DFT results

sodium cerium magnesium telluride (Na₂CeMgTe₄) (space group P2/m) by hybrid DFT (HSE06) => calculated band gap 1.27 eV
Ti-Rh-Al compound Ti₆Rh₇Al₁₆ (space group Fm3̄m), V_Ti⁰ center, 29-atom cell, from the pure elements by r²SCAN+rVV10 => formation energy 2.91 eV
Zr13Te18 (space group P-31m) by r²SCAN+D3 (remark: the magnetic order is undecided) => magnetic moment 0.00 μB/atom
Ca₃AsCl₃ (space group Pm3̄m), Asᵢ center by hybrid DFT (HSE06) => transition level above valence band (+1/-1) 0.61 eV, transition level below conduction band (+1/-1) 2.12 eV, transition level above valence band (-1/-2) 2.12 eV, transition level below conduction band (-1/-2) 0.61 eV, transition level above valence band (-2/-3) 2.25 eV, transition level below conduction band (-2/-3) 0.48 eV
lanthanum aluminum germanide (LaAl₂Ge₂) (space group P3̄m1) by DFT (PBEsol) => lattice constant a 4.291 Å, lattice constant c 6.935 Å, density 5.078 g/cm³, mean distance to the nearest neighbour 2.667 Å, shortest distance between two atoms 2.560 Å [observed: a = 4.297, c = 7.013 Å (diffraction)]
SrZr(AsO₄)₂ (space group P3̄m1) by DFT (r2SCAN) => formation energy -2.34 eV/atom
cesium arsenide (Cs₂As₃) (space group Fmmm) by r²SCAN+rVV10 => density 4.19 g/cm³
yttrium silver gold sulfide (Y₂AgAuS₄) (space group P6̄m2) by r²SCAN+rVV10 => electron density of states mass 2.3 m_e, effective density of conduction states at 300 K 9e+19 per cm³, distance to the next conduction band 0.43 eV, hole mass 0.70 m_e, hole density of states mass 1.1 m_e, effective density of valence states at 300 K 2.8e+19 per cm³
Ca₆AuN₃Br₂ (space group P3̄m1) by DFT (r2SCAN) => energy above hull 7 meV/atom, cohesive energy 4.14 eV/atom, density 4.36 g/cm³, formation energy with spin-orbit coupling -1.384 eV/atom
(100) Sr₂Mn₃As₂O₂ surface (space group I4/mmm), 3.9 Å film by DFT (PBEsol) => spin polarisation near the Fermi level -52.51 %, largest spin moment on one atom 3.584 μB
rubidium cadmium indium chloride (RbCdInCl₆) (space group P312) by r²SCAN+rVV10 => distance to the next valence band 0.00 eV
K3Al(PO4)2 (space group C2/m) by DFT (r2SCAN) => energy above hull 2 meV/atom, cohesive energy 5.17 eV/atom, density 3.10 g/cm³